compound; symmetry; method; remark; result; experimental value
Si clathrate IV; -; DFT (r2SCAN); -; "bulk over shear modulus 1.60; longitudinal sound speed 8.48 km/s; transverse sound speed 4.95 km/s; mean sound speed 5.49 km/s; Debye temperature 573 K; minimum lattice thermal conductivity 1.3 W/(m K)"; "Si (Fd-3m): longitudinal speed of sound 9.04 km/s, transverse speed of sound 5.84 km/s (approximate); Si (phase not stated): Debye temperature 645 K (low temperature limit)"
MnCo₅; P4/mmm; DFT (r2SCAN); -; "permittivity at 633 nm (ε1) -2.0; permittivity at 633 nm (ε2) 18"; -
Ag₂ZrTe₃; C2/m; r2SCAN+rVV10; -; "nearest neighbours (Ag–Te) 2.75 Å; nearest neighbours (Zr–Te) 2.80 Å"; -
AgCuZnSnSe4; I-4; hybrid DFT (HSE06); -; calculated band gap 0.79 eV; AgCuZnSnSe4 (alloy, I-4): band gap 1.12 eV (film)
K₃Cu₃Nb₂S₈; C2/c; r2SCAN+rVV10; -; "mean Bader charge (K) 0.85 e; mean Bader charge (Cu) 0.46 e; mean Bader charge (Nb) 1.81 e; mean Bader charge (S) -0.94 e"; -
Cu₂ZnI₄; I4̄2m; DFT (r2SCAN); -; mean electron mass 0.27 electron masses; -
MnIn; Pm3̄m; WC; not the ground state; "density of states within about 0.2 eV of the Fermi level 0.887 states/eV per atom; mean Fermi velocity 3.410 10⁵ m/s; spin polarisation near the Fermi level -65.48 %; largest spin moment on one atom 3.286 μB"; -
half-Heusler MgPtSb; F4̄3m; DFT (r2SCAN); -; resistivity at 300 K 11.7 μΩ cm; -